Computed values

| Compound | Space group | Case | expt. | Method | Result |
|---|---|---|---|---|---|
| Nb3Rh in contact with SiGe(110) | - | - | - | r2SCAN | interface energy -0.19 J/m^2 |
| K2AgPu3O12 | R-3m | - | - | r2SCAN+U | formation energy -2.08 eV per atom |
| BaY2Si6 | P6/mmm, no. 191 | - | - | r2SCAN | spectral width of the hyperbolic regime 0.00 eV; mean imaginary part of the interband dielectric function from 800 to 2500 nm 52 |
| CaLa2Se4 | I-42d, no. 122 | at 600 K | - | r2SCAN+rVV10 | lattice thermal conductivity along the a axis 0.86 W/m-K; lattice thermal conductivity along [010] 0.86 W/m-K; c-axis lattice thermal conductivity 0.88 W/m-K |
| RbCON4H | P-1, no. 2 | - | - | r2SCAN | principal component of the electric field gradient at the rubidium site -3.44 ×10²¹ V/m²; asymmetry parameter η of the Rb EFG tensor 0.13; absolute value of the nuclear quadrupole coupling constant of rubidium 11.1 MHz; highest NQR transition frequency for Rb 5.57 MHz; principal component of the electric field gradient at the carbon site 1.71 ×10²¹ V/m²; asymmetry parameter η of the C EFG tensor 1 |
| open-framework Si (Si24) | Cmcm, no. 63 | - | Si (Fd-3m): volume = 20.02 Å³/atom (298 K, diffraction) | spline MEAM (force field) | mean atomic volume 21.0 Å³ per atom |
| FeRuIr2 | P4/mmm | - | - | r2SCAN | size of the spin moment per iron atom with spin-orbit interaction included 3.06 μB |
| tetragonal Ga2AsP(100) [zincblende (110)] covered by hexagonal ZrNi3(10-10) | - | - | - | r2SCAN+rVV10 | d_min (film–substrate) 2.10 Å; interfacial dipole 0.33 eV |
| C12H32Br2CoO10 | P-1, no. 2 | - | - | r2SCAN+rVV10 | magnetization M 0.00 Bohr magnetons per atom |
| rock-salt AgBr | - | - | C44 = 7.25 GPa (single crystal) | PBEsol | c33 77.8 GPa; c44 6.9 GPa; c66 6.9 GPa |
| scheelite-type CaWO4 | - | - | - | PET-MAD-S 1.6 (machine-learned potential) | lowest zone-center optical phonon frequency (negative if imaginary) 85.76 cm-1 |
| ZrTi2Ni3PdAs4 | Pm | - | - | r2SCAN | PDOS(E_F) of zirconium 4d orbitals per eV per atom of Zr 0.31; PDOS(E_F) of titanium 3d orbitals per eV per atom of Ti 0.47; PDOS(E_F) of nickel 3d orbitals per eV per atom of Ni 0.19; PDOS(E_F) of palladium 4d orbitals per eV per atom of Pd 0.073; PDOS(E_F) of arsenic 4s orbitals per eV per atom of As 0.005; PDOS(E_F) of arsenic 4p orbitals per eV per atom of As 0.064 |